DFT results

With r2SCAN, we obtain for As4HfRh6 (P-6m2) a mean Bader charge (Hf) of 1.84 e, a mean Bader charge (Rh) of -0.27 e and a mean Bader charge (As) of -0.06 e.
With r²SCAN+rVV10, we obtain for FrLaS2 (R-3m) an electron effective mass of 0.56 electron masses.
With HSE06, we obtain for BBa8O15 (Cm) a theoretical widest gap near the Fermi level of 2.716 eV, a theoretical gap between filled and empty levels of 0.575 eV and a largest spin moment on one atom of 0.081 μB.
Calculations on S vacancy in GeSiS4 (I-4) with r²SCAN with HSE06 band edges yield a unpaired electrons (charge +2) of 0.00, a unpaired electrons (charge 0) of 0.00, a unpaired electrons (charge -1) of 1 and a unpaired electrons (charge -2) of 0.00.
Calculations on Sc vacancy in Sc2CF2 (P-3m1) with r²SCAN+rVV10 with HSE06 band edges yield a unpaired electrons (charge -2) of 1 and a unpaired electrons (charge -3) of 0.00.
With PBEsol, we obtain for AsMgNa (F-43m) a volume of 22.8 Å³ per atom. As measured, AsMgNa (P4/nmm) has a volume of 23.18 Å³/atom (diffraction).
Calculations on LiPbMgCl5 (C2/c) with r²SCAN+rVV10 yield a mean Bader basin volume (Li) of 3.4 Å³, a mean Bader basin volume (Pb) of 24.9 Å³, a mean Bader basin volume (Mg) of 5.5 Å³ and a mean Bader basin volume (Cl) of 30.8 Å³.
Calculations on Sb2O3 (Pccn) with r2SCAN yield an energy above hull of 0.0 meV/atom, a cohesive energy of 4.13 eV/atom, a density of 5.66 g/cm³ and a formation energy with spin-orbit coupling of -1.389 eV/atom. When Sb2O3 (Pccn) is measured, the density is 5.7 g/cm³ (orthorhombic, approximate) and the formation enthalpy is -1403.2 kJ/mol for Sb4O6 (orthorhombic, 298 K). When Sb2O3 (phase not stated) is measured, the cohesive energy is 4.14 eV per atom (heats of formation).